First-principles data

According to r²SCAN, NbFeRuGa (F-43m) has a me* of 0.57 m0.
Experiment gives Cu2NiSn (alloy, Fm-3m) a formation enthalpy of -56.39 kJ/mol, or -0.1461 eV/atom (298 K, tin solution drop calorimetry). According to LAK, Heusler Cu2NiSn has an E_f of 0.2 eV atom⁻¹.